DFT results

When rhombohedral In₃Ga₄P₆As [No. 160] (+1.5% biaxial strain in the (0001) plane) is calculated with HSE06, the theoretical smallest direct gap is 1.383 eV, the energy relative to the unstrained cell is 5.217 meV/atom and the mean in-plane stress, positive in tension is 2.366 GPa.
When rhombohedral LiSc₂TaO₆ [No. 146] (+0.75% biaxial strain in the (0001) plane) is calculated with HSE06, the theoretical smallest direct gap is 6.037 eV, the energy relative to the unstrained cell is 1.344 meV/atom and the mean in-plane stress, positive in tension is 2.457 GPa.
When rhombohedral LaF₂I [No. 166] is calculated with LDA, the theoretical smallest direct gap is 2.849 eV.
When Cu3AsS4 [Pmn21] (+0.5% biaxial strain in the (100) plane) is calculated with HSE12s, the theoretical smallest direct gap is 1.667 eV, the energy relative to the unstrained cell is 0.376 meV/atom and the mean in-plane stress, positive in tension is 0.640 GPa. Experimentally, unstrained Cu3AsS4 (Pmn21) has a smallest direct gap of 1.44 eV (optical and photocurrent spectra).